First-principles data

* Ni5RuPt4 in P4/mmm: r²SCAN + SOC spin magnetisation 0.34 T
* SrAg6F8 in R-3, +3% [1-100] uniaxial strain: HSE theoretical band gap 2.28 eV
* Y6Sb3AsS2 in C2/m: r²SCAN+rVV10 states at the Fermi level per eV per atom of its element (Y 4d) 0.46, states at the Fermi level per eV per atom of its element (Sb 5s) 0.003, states at the Fermi level per eV per atom of its element (Sb 5p) 0.11, states at the Fermi level per eV per atom of its element (As 4s) 0.005, states at the Fermi level per eV per atom of its element (As 4p) 0.076, states at the Fermi level per eV per atom of its element (S 3p) 0.050
* PdGeSe4 in P2/m, +2% biaxial strain in the (100) plane: r²SCAN-L density of states within about 0.2 eV of the Fermi level 0.193 states/eV per atom
* AgGaAl4S8 in P-42m, holes: HSE06 + SOC Seebeck coefficient at 900 K (doping 1e+18 per cm³) 746 μV/K, Seebeck coefficient at 900 K (doping 1e+19 per cm³) 548 μV/K, Seebeck coefficient at 900 K (doping 1e+20 per cm³) 349 μV/K, Seebeck coefficient at 900 K (doping 1e+21 per cm³) 153 μV/K
* CuBr3 in P-1: r²SCAN+rVV10 plasmonic quality −ε1/ε2 at 633 nm 0.24, sunlight absorbed by an opaque piece 66 %, daylight through a 10 nm film 60 %, width of hyperbolic range 0.51 eV, mean interband ε2 from 800 to 2500 nm 16
* ZrNb2Mo in P4/mmm: r²SCAN quadrupole coupling size (Nb) 17.3 MHz, highest NQR line (Nb) 2.88 MHz, field gradient Vzz (Mo) 1.17 ×10²¹ V/m², field gradient's asymmetry (Mo) 0.00, quadrupole coupling size (Mo) 0.624 MHz, highest NQR line (Mo) 0.187 MHz
* Cu2Al2TeSe3 in C2, Mg-for-Cu substitution: r²SCAN with HSE06 band edges transition level above valence band (+1/-1) 1.94 eV, transition level below conduction band (+1/-1) 0.15 eV
* ScPdCuGa in F-43m: r²SCAN states at the Fermi level 0.48 per eV per atom
* LaAg3Cl6 in R-3: r²SCAN+rVV10 mean Bader charge (Ag) 0.63 e, mean Bader charge (La) 2.10 e, mean Bader charge (Cl) -0.66 e
* wurtzite boron arsenide in P6_3mc, (10-10) in-plane biaxial strain of +0.5%: r²SCAN lattice constant c 5.606 Å, density 5.151 g/cm³, mean distance to the nearest neighbour 2.069 Å, shortest distance from B to its first shell of neighbours 2.069 Å, longest distance from B to its first shell of neighbours 2.097 Å, strain normal to the (10-10) plane -0.108 %; vs experiment: unstrained BAs (F-43m): density 5.22 g/cm³
* Rb3InBi2 in Ibam: r²SCAN+rVV10 mean electron mass 0.10 m_e
* MgCdGe2P4 in I-4, (110) surface, ending in P over MgGe, from the bulk band edges: r²SCAN surface electron affinity 3.64 eV
* Zr3S2Se4 in R3, at 0.5 GPa: rVV10 lowest optical phonon at the zone centre (negative if imaginary) 61.18 cm⁻¹
* Ni12Sn3Si in P4/mmm: r²SCAN log moment slope with log volume 2.28, hydrostatic bulk modulus 196 GPa
* TiIn in P4/mmm: HSE03 density of states within about 0.2 eV of the Fermi level 0.731 states/eV per atom, mean Fermi velocity 3.945 10⁵ m/s
* GeSi5C2 in P3m1: MACE-MPA-0 (machine-learned potential) lowest optical phonon at the zone centre (negative if imaginary) 79.01 cm⁻¹
* SmMg2H7 in P41212, at 300 K: r²SCAN median free path (heat carriers) 9.7 nm, median speed (heat carriers) 2.5 km/s, median lifetime (heat carriers) 4.1 ps
* bismuth(III) telluride in R3m: r²SCAN+rVV10 bulk modulus 29 GPa; vs experiment: Bi2Te3 (alpha, rhombohedral tetradymite, R-3m): bulk modulus 32.5 GPa
* BaSr2F6 in I4/mmm, 300 K: r²SCAN cubic forces at classical thermal displacements percent of harmonic 21, four phonon percent of heat carrying phonons scattering 9, tunnelling percent of conductivity 5
* Zn4SeS3 in R3m, Se on Zn's site, site 3a at 0 0 0.5, in the growth that favours it most: r²SCAN with HSE06 band edges (remark: further charges may be stable) formation energy with Fermi level in mid gap 2.28 eV
* Pt4NbV3 in I4/mmm, on the lattice of Co4NbV3: HSE density of states within about 0.2 eV of the Fermi level 0.447 states/eV per atom
* Ba3Y in Pmm2: DFT-LDA volume 44.1 Å³/atom
* film of NiSi on SiGe (110): r²SCAN with HSE06 band edges electron barrier 0.635 eV, hole barrier 0.400 eV